First-principles data

monoclinic rubidium silver yttrium chloride (Rb₂AgYCl₆) (P2₁/c)
functional: r²SCAN+rVV10
volume: 28.6 Å³ per atom

tetragonal W₂RhAg intermetallic (P4/mmm)
functional: PET-MAD-S 1.6 (machine-learned potential)
volume: 15.3 Å³ per atom

monoclinic BiInTeS₂ (P2₁/m)
functional: r²SCAN+rVV10
volume: 28.3 Å³ per atom

MgHgGe2P4 (I-4), +2.4% uniaxial strain along [001]
functional: GGA-PBEsol
volume: 22.1 Å³ per atom

forsterite (magnesium orthosilicate) (Pnma)
functional: r²SCAN0
volume: 10.1 Å³ per atom
lab value: volume 10.33 Å³/atom (298 K, diffraction)

triclinic V₄(P₄O₁₃)(PO₄)(P₂O₇) (P1̄)
functional: r²SCAN+U
volume: 12.6 Å³ per atom

triclinic rubidium niobium sulfide (Rb₂NbS₃) (P1̄)
functional: r²SCAN+rVV10
volume: 31.4 Å³ per atom

trigonal AgZn₄Al₇ intermetallic (P3̄m1)
functional: r²SCAN
volume: 15.6 Å³ per atom

monoclinic bismuth diselenide (C2/m)
functional: r²SCAN+rVV10
volume: 27.9 Å³ per atom

orthorhombic RuPdZnGa intermetallic (Pmmm)
functional: BEEF-vdW
volume: 14.4 Å³ per atom

triclinic OsSi₄P₄ (P1)
functional: PET-OMat-S+D3(BJ) (machine-learned potential)
volume: 16.6 Å³ per atom

Sc2Ni3Al5 (Cmc21)
functional: r²SCAN
volume: 15.1 Å³ per atom

rhombohedral indium aluminum antimonide (In₃AlSb₄) (R3m)
functional: SOGGA
volume: 32.9 Å³ per atom

Fe6Ni16Si7 (Fm-3m)
functional: r²SCAN
volume: 11.3 Å³ per atom

monoclinic Ba₆Pd₃Ag intermetallic (P2₁/m)
functional: r²SCAN
volume: 39.4 Å³ per atom

orthorhombic yttrium gold selenide (Y₇Au₂Se₂) (Imm2)
functional: r²SCAN
volume: 26.4 Å³ per atom

hexagonal ScTi₃ intermetallic (P6₃/mmc)
functional: r²SCAN
volume: 18.9 Å³ per atom

zinc-blende SiGe, -2.4% uniaxial strain along [001]
functional: r²SCAN
volume: 21.1 Å³ per atom

orthorhombic MgAg₂ intermetallic (Cmcm)
functional: r²SCAN
volume: 17.7 Å³ per atom

tetragonal praseodymium titanium germanide (PrTiGe) (P4/nmm), +1.6% biaxial strain in the (100) plane
functional: GGA-PBEsol
volume: 21.2 Å³ per atom
lab value: unstrained PrTiGe (P4/nmm): volume 22.24 Å³/atom (diffraction)

Li2TeO4 (P4122)
functional: r²SCANh
volume: 10.7 Å³ per atom
lab value: volume 10.82 Å³/atom (diffraction)

Cu3Au-type TiIr₃, -1% biaxial strain in the (111) plane
functional: MACE-MPA-0 (machine-learned potential)
volume: 14.4 Å³ per atom
lab value: unstrained TiIr3 (Pm-3m): volume 14.21 Å³/atom (diffraction)

cubic Sr₃Sc₂Ge₃O₁₂ (Ia3̄d)
functional: r²SCAN
volume: 13.1 Å³ per atom

trigonal Th₂PCl₂ (P3̄m1)
functional: r²SCAN+rVV10
volume: 26.9 Å³ per atom

rhombohedral barium zirconium phosphide (BaZrP₂) (R3̄m)
functional: r²SCAN+rVV10
volume: 24.7 Å³ per atom

cubic tantalum iron cobalt silicide (TaFeCoSi) (F4̄3m)
functional: GGA-PBEsol
volume: 12.2 Å³ per atom

tetragonal NiCu₅Zn₂ intermetallic (P4/mmm)
functional: r²SCAN
volume: 11.7 Å³ per atom

monoclinic As₂TeS₂ (C2)
functional: r²SCAN+rVV10
volume: 26.4 Å³ per atom

half-Heusler TiPtGe
functional: rSCAN
volume: 17.5 Å³ per atom

Cs2Na2SeTe (P4mm)
functional: vdW-DF
volume: 38.8 Å³ per atom

cubic BaPtSn intermetallic (P2₁3)
functional: SG4
volume: 29.5 Å³ per atom

monoclinic C₈H₈N₂O₂ (C2/c), at 3 GPa
functional: HSE06+D3
volume: 8.0 Å³ per atom
lab value: C8H8N2O2 (C2/c) at ambient pressure: volume 9.38 Å³/atom (133 K, diffraction)